Computed values

AgZn$_{2}$GaO$_{4}$ in I$\bar{4}$2m, no. 121, Mg-for-Ga substitution ($\mathrm{Mg_{Ga}}$), μ$_{i}$ fixed by the host's decomposition phases | r2SCAN with HSE06 band edges (remark: further charges may be stable) | formation energy with Fermi level at valence band top (charge -1) 1.97 eV
Pt2B in Pnma | DFT (r2SCAN) | states at the Fermi level per eV per atom of its element (Pt 5d) 0.29 | states at the Fermi level per eV per atom of its element (B 2p) 0.15
V4Ir6AlIn in I4/mmm | DFT-LDA (remark: doubtful: it includes the strain energy of another functional's geometry) | energy of mixing from V2Ir3Al and V2Ir3In in the P4/mmm structure 30.40 meV/atom
CdGaAsS in R3m, no. 160 | hybrid DFT (HSE06) | computed least direct gap 1.46 eV
ZnBeSe$_{2}$ in Pna2$_{1}$, no. 33 | DFT (r2SCAN) (remark: without LO-TO splitting) | highest zone-center phonon 511 cm⁻¹
Zr2Pd2InBi in I-42d, at 300 K | DFT (r2SCAN) | frequency below which heat is carried in 100 nm grains (50%) 58 cm-1 | frequency below which heat is carried in 100 nm grains (90%) 146 cm-1
CuMg3Sn2S8 in Imm2 | DFT (r2SCAN) (remark: without LO-TO splitting) | highest zone-center phonon 403 cm⁻¹
ruthenium aluminide (100) covered by vanadium monoboride (010) | r2SCAN+rVV10 | work of separation 8.95 J/m² | shortest distance across 2.27 Å | contact potential -0.25 eV
IBr in Cmcm | r2SCAN+rVV10 | electron effective mass 1.30 electron masses
CuPdRh$_{2}$O$_{6}$ in Cmmm, no. 65 | hybrid DFT (HSE06) | computed gap of one spin 2.35 eV
CuTc2O8 in P-1 | r2SCAN+rVV10 | energy above hull 0.0 meV/atom | cohesive energy 5.00 eV/atom | density 4.13 g/cm³
Sr$_{3}$CoN$_{3}$ in P6$_{3}$/m, no. 176 | DFT (r2SCAN) | electrons per atom (filled shells, Co 3d) 7.2 | band centre from the valence band top (filled shells, Co 3d) -3.63 eV | electrons per atom (filled shells, N 2p) 4.6 | band centre from the valence band top (filled shells, N 2p) -2.46 eV
Ti2Pd2AlSb in I-42d, N on Sb's site | r2SCAN with HSE06 band edges (remark: further charges may be stable) | transition level above valence band (0/-1) 0.62 eV | transition level below conduction band (0/-1) 0.25 eV
ScFeGe in I4/mmm, no. 139, magnetic moments reversed on every other (001) plane | SOGGA11 (remark: doubtful: the cell isn't fully relaxed) | magnetic moment 0.00 μB per atom
Hg$_{4}$CdS$_{5}$ in I$\bar{4}$m2, no. 119 | MN15-L | electron effective mass 0.04 electron masses
NbFeIrNi in Pmmm, no. 47, ferromagnetic alignment | DFT-LDA | density of states within about 0.4 eV of the Fermi level 0.711 states/eV per atom | spin polarisation near the Fermi level -33.10 % | largest spin moment on one atom 1.630 μB
KAgScCl$_{6}$ in C2, no. 5 | hybrid DFT (HSE06) | sizes of the largest moments within atomic spheres (Ag) 0.43 μB | sizes of the largest moments within atomic spheres (Cl) 0.13 μB
CaPt2 in P63/mmc, dilute Sn solute | DFT (r2SCAN) (remark: it replaces Pt) | heat of solution at saturation 0.36 eV | change of volume 7.2 Å³ per solute atom
CuPSe in Pnma, no. 62, p-type conduction | r2SCAN + SOC (remark: The undoped crystal's own electrons and holes change the coefficient by 10 μV/K or more up to 10²¹ per cm³ at 300 K, up to 10²¹ at 600 K and up to 10²¹ at 900 K, and the second set's often at heavier doping and lower temperature too. Those values, of which some even have their sign reversed, hang on the overlap, and on giving electrons and holes the same relaxation time. r2SCAN can close a real gap) | highest power factor over relaxation time (300 K) 2.6 ×10¹⁰ W/(m K² s) | highest power factor over relaxation time (600 K) 4.2 ×10¹⁰ W/(m K² s) | highest power factor over relaxation time (900 K) 4.6 ×10¹⁰ W/(m K² s)
FeRh$_{2}$Ir in Cmmm, no. 65 | DFT (r2SCAN) | sizes of spin moments (with spin-orbit coupling, Fe) 3.32 μB
Pd$_{3}$Pt$_{2}$Zn$_{2}$ in C2/m, no. 12 | DFT (r2SCAN) | nearest neighbours (Pd–Zn) 2.63 Å | nearest neighbours (Pt–Zn) 2.63 Å
rubidium hexafluoroniobate(V) in R$\bar{3}$, no. 148 | DFT (r2SCAN) | electron density of states mass 27 m_e | effective density of conduction states at 300 K 3.5e+21 per cm³ | distance to the next conduction band 0.00 eV | hole mass 25 m_e | hole density of states mass 29 m_e | effective density of valence states at 300 K 4e+21 per cm³
Zr$_{2}$VNi$_{4}$As$_{4}$ in Pm, no. 6 | DFT (r2SCAN) | field gradient Vzz (V) 0.86 ×10²¹ V/m² | field gradient's asymmetry (V) 0.85 | quadrupole coupling size (V) 1.08 MHz | highest NQR line (V) 0.214 MHz
PZT 40/60 in Pmm2, no. 25, neutral missing Pb atom ($\mathrm{v_{Pb}}$), lead-rich environment | DFT (r2SCAN) | formation energy 3.69 eV
Fm-3m KF(100) on F-43m BeSe(110) | r2SCAN+rVV10 with HSE06 band edges | valence offset (film less substrate) -1.52 eV | conduction offset (film less substrate) 3.54 eV
Y$_{3}$Au$_{7}$Ga$_{4}$ in C2/m, no. 12 | DFT (r2SCAN) | computed band gap 0.00 eV
RbBa$_{2}$MnCl$_{8}$ in P$\bar{1}$, no. 2 | hybrid DFT (HSE06) | computed band gap 1.80 eV
hafnon (hafnium(IV) silicate), H–vacancy defect pair ($\mathrm{H_{i}}$–$\mathrm{v_{Si}}$) | DFT (r2SCAN) (remark: the host may rearrange around v_Si–H_i(0)) | metastable transition level above valence band (0/-1) 2.07 eV
TiAl$_{2}$Si in I4/mmm, no. 139 | DFT (r2SCAN) | states at the Fermi level per eV per atom of its element (Ti 3d) 1.10 | states at the Fermi level per eV per atom of its element (Al 3p) 0.090 | states at the Fermi level per eV per atom of its element (Si 3p) 0.32
Ba$_{3}$In$_{2}$O$_{6}$ in I4/mmm, no. 139 | hybrid DFT (HSE06) | computed band gap 2.10 eV; vs experimental value: band gap 2.8 eV (tetragonal, powder)
LaAuO2 in R-3m | DFT (r2SCAN) | elastic constant (C11) 153 GPa | elastic constant (C12) 67.0 GPa | elastic constant (C13) 79.4 GPa | elastic constant (C33) 205 GPa | elastic constant (C44) 4.5 GPa | elastic constant (C14) 0.0 GPa
AgCuHgSnS4 in I-4 | r2SCAN + SOC (remark: The undoped crystal's own electrons and holes change the coefficient by 10 μV/K or more up to 10¹⁹ per cm³ at 300 K, up to 10²⁰ at 600 K and up to 10²⁰ at 900 K, and the second set's often at heavier doping and lower temperature too. Those values, of which some even have their sign reversed, hang on the gap, and on giving electrons and holes the same relaxation time. r2SCAN usually makes a gap too narrow. HSE06 gives these bands a gap of 0.72 eV) | undoped Seebeck coefficient (a, 300 K) -71 μV/K | undoped Seebeck coefficient (a, 600 K) -57 μV/K | undoped Seebeck coefficient (a, 900 K) -50 μV/K | undoped Seebeck coefficient (c, 300 K) -77 μV/K | undoped Seebeck coefficient (c, 600 K) -65 μV/K | undoped Seebeck coefficient (c, 900 K) -59 μV/K